Computed values

[DFT (r2SCAN)] β-Na2ThF6: V/N = 13.1 A^3/atom
[DFT (r2SCAN)] SrCrO4 (space group I41/a): V/N = 13.8 A^3/atom; vs experiment: SrCrO4 (P21/c): volume 14.26 Å³/atom (diffraction)
[r2SCAN+rVV10] HgInIBr4 (space group C2/m): V/N = 42.0 A^3/atom
[DFT (r2SCAN)] Pt0.367Mg0.633S (space group Fm-3m), substitutionally disordered alloy (remark: The cell didn't keep the structure that is given, since its atoms moved up to 2.1 Å from their sites and it was strained by 6%, so its values are those of a distorted form): V/N = 19.7 A^3/atom
[PET-MAD-S 1.6+D3(BJ) (machine-learned potential)] C20H20S2 (space group P-1) (remark: doubtful: it relaxed to a cell whose proportions differ from the given one's by over 8%): V/N = 9.5 A^3/atom; vs experiment: volume 10.03 Å³/atom (300 K, diffraction)
[r2SCAN+rVV10] ordered Ge0.5Si0.5As (space group P6_3mc): V/N = 23.6 A^3/atom
[PET-OMAD-S (machine-learned potential)] MoRh8 (space group I4/mmm): V/N = 13.6 A^3/atom
[DFT (r2SCAN)] AgInPb5 (space group P4/mmm): V/N = 30.0 A^3/atom
[r2SCAN+U] CdI2-type CoO2: V/N = 10.5 A^3/atom; vs experiment: CoO2 (Cm): volume 10.12 Å³/atom (diffraction)
[rMS-RPBEl] MnPd2In (space group Fm-3m), at 10 GPa: V/N = 15.2 A^3/atom
[DFT (r2SCAN)] MgPd3 (space group P6_3/mmc): V/N = 15.3 A^3/atom
[DFT (r2SCAN)] Hf2Ru (space group I4/mmm): V/N = 18.4 A^3/atom
[MACE-MPA-0 (machine-learned potential)] CoPt4 (space group I4/mmm), +0.8% biaxial strain in the (001) plane: V/N = 15.0 A^3/atom
[r2SCAN+U] Cd2Fe2O7 (space group Fd-3m): V/N = 10.8 A^3/atom
[r2SCAN+rVV10] Au4MoTe4 (space group P-1): V/N = 23.8 A^3/atom
[DFT (r2SCAN)] Ta2Co (space group I4/mcm): V/N = 15.3 A^3/atom; vs experiment: volume 15.49 Å³/atom (diffraction)